Calculated properties

| Compound | Symmetry | Case | observed | Theory | Mean atomic volume [Å3/atom] |
|---|---|---|---|---|---|
| CaF2-type cobalt disilicide | - | - | volume 12.87 Å³/atom (diffraction) | AM05 | 12.4 |
| Li2Sb | Cmcm | - | Li2Sb (P-62c): volume 19.83 Å³/atom (diffraction) | r²SCAN+rVV10 | 20.3 |
| CsAu3O2 | P-3m1 | - | - | r²SCAN+rVV10 | 23.7 |
| CdHgZnTe3 | P3m1 | - | - | PET-OMAD-S (machine-learned potential) | 32.2 |
| fluorite-type PtAl2 | Fm-3m | - | volume 17.20 Å³/atom (diffraction) | DFT-PBEsol | 17.1 |
| NaLi3 | Fm-3m | - | - | DFT-PBE | 24.4 |
| Cs3NaO | P63/mmc | - | - | r²SCAN+rVV10 | 53.6 |
| GdMg4Pd4Ag | P4/m | - | - | DFT-r2SCAN | 17.5 |
| sulvanite-type Cu3TaSe4 | P-43m | - | - | r²SCAN+rVV10 | 22.1 |
| SrSi2 | P6/mmm | - | SrSi2 (P4132): volume 23.26 Å³/atom (diffraction) | DFT-PBE | 23.0 |
| Nb2GeAs | P-6m2 | - | - | DFT-r2SCAN | 17.5 |
| Rb2TeSe4 | C2/m | - | - | r²SCAN+rVV10 | 31.9 |
| Sr2Nb3O9 | P4/mmm | - | - | DFT-r2SCAN | 13.6 |
| LiGa3 | Pm-3m | - | - | DFT-r2SCAN | 16.0 |
| Nb6AlSn | Pm-3 | - | - | DFT-PBE | 18.2 |
| ZrV2H4 | Fd-3m | without spin polarization | - | DFT-r2SCAN | 8.5 |
| gold | - | - | volume 16.88 Å³/atom (293 K, diffraction) | CHGNet 0.3.0 (machine-learned potential) | 18.2 |
| CaBe2Ge2 | P-3m1 | - | CaBe2Ge2 (P4/nmm): volume 16.03 Å³/atom (diffraction) | DFT-r2SCAN | 18.0 |
| TiCuAuZn | F-43m | - | - | DFT-r2SCAN | 14.7 |
| hexagonal lutetium oxide | - | - | Lu2O3 (I213): volume 14.02 Å³/atom (diffraction) | vdW-DF-C09 | 12.6 |
| Mg2Cu | Cmce | no spin | Mg2Cu (Fddd): volume 18.22 Å³/atom (diffraction) | DFT-r2SCAN | 19.3 |
| LiAg2BiNiO5 | Cmcm | - | - | r²SCAN+U | 13.5 |
| Sr2HfGeO6 | I4/m | - | - | r²SCANh | 12.2 |
| Sr3CoIrO6 | R-3c | (0001) biaxial strain, ε = +1.5% | - | DFT-PBEsol | 13.5 |
| Ca2AgZn | Amm2 | - | - | DFT-PBEsol | 25.7 |
| Y2Sn5 | Pmmn | - | - | DFT-r2SCAN | 26.5 |
| Tl2CdHfSe4 | C2/c | - | - | r²SCAN+rVV10 | 26.3 |
| Ni | Fm-3m | - | volume 10.94 Å³/atom (293 K, diffraction) | CHGNet 0.3.0 (machine-learned potential) | 10.8 |
| rock-salt magnesium sulfide | - | - | volume 17.61 Å³/atom (diffraction) | LAK | 17.6 |
| LaBr4O2(ClO2) | P-1 | - | - | r²SCAN+rVV10 | 22.5 |
| B2NAs | P-4m2 | - | - | DFT-PBEsol | 9.4 |
| lithium metaborate | Pna21 | - | LiBO2 (P21/c): volume 9.26 Å³/atom (diffraction) | DFT-HSE06 | 7.1 |